With r2SCAN+rVV10, we obtain for NH4N5 (Pcca, No. 54) a calculated band-gap energy of 5.71 eV.

With DFT-HSE06, we obtain for Ba3PdP4 (Immm) a calculated band-gap energy of 0.00 eV.

With HSE12s, we obtain for ordered In0.75Al0.25As (R3m, No. 160) (+2.4% [11-20] uniaxial strain, lateral dimensions fixed) a calculated band-gap energy of 0.71 eV.

With DFT-r2SCAN, we obtain for NaZr2F8 (C2/m, No. 12) a calculated band-gap energy of 0.00 eV.

With DFT-PBEsol, we obtain for ordered Hg0.2Zn0.8S0.8Te0.2 (R3m, No. 160) a calculated band-gap energy of 0.00 eV.

Calculations on the (0001) surface of Mg8ScPt6 (R-3) (10.8 Å film) with DFT-HSE06 yield a calculated band-gap energy of 0.00 eV.

Calculations on GeP (P-3m1, No. 164) with DFT-HSE06 yield a calculated band-gap energy of 0.36 eV. In experiments on GeP (C2/m), the band gap is 0.9 eV.

Calculations on NaSbV4O12 (P-1, No. 2) ((001) biaxial strain, ε = +2%) with DFT-HSE06 yield a calculated band-gap energy of 2.47 eV.

Calculations on Ni3Te2Se4 (C2/m) with PBEsol+DMFT yield a calculated band-gap energy of 0.00 eV.

Calculations on K2CdSiS3Te (Cm) (on the lattice of Ag2CdSiS3Te) with M06 yield a calculated band-gap energy of 2.83 eV.

Calculations on Ba2V3O9 (P21, No. 4) with DFT-HSE06 yield a calculated band-gap energy of 3.26 eV.

Calculations on Cu2BSe3 (Cmc21) with DFT-HSE06 yield a calculated band-gap energy of 0.00 eV.

With DFT-HSE06, we obtain for TlLuTe2 (R-3m, No. 166) a calculated band-gap energy of 0.96 eV.

Calculations on Sr17LaCoTi6Ge2O36 (I4mm, No. 107) with DFT-HSE06 yield a calculated band-gap energy of 2.59 eV.

With DFT-HSE06, we obtain for MgGa2GeN4 (Pm, No. 6) (cell parameters taken from MgAl2GeN4) a calculated band-gap energy of 3.27 eV.

With r2SCANh, we obtain for ZnMnGeO4 (Pnma, No. 62) a calculated band-gap energy of 2.31 eV.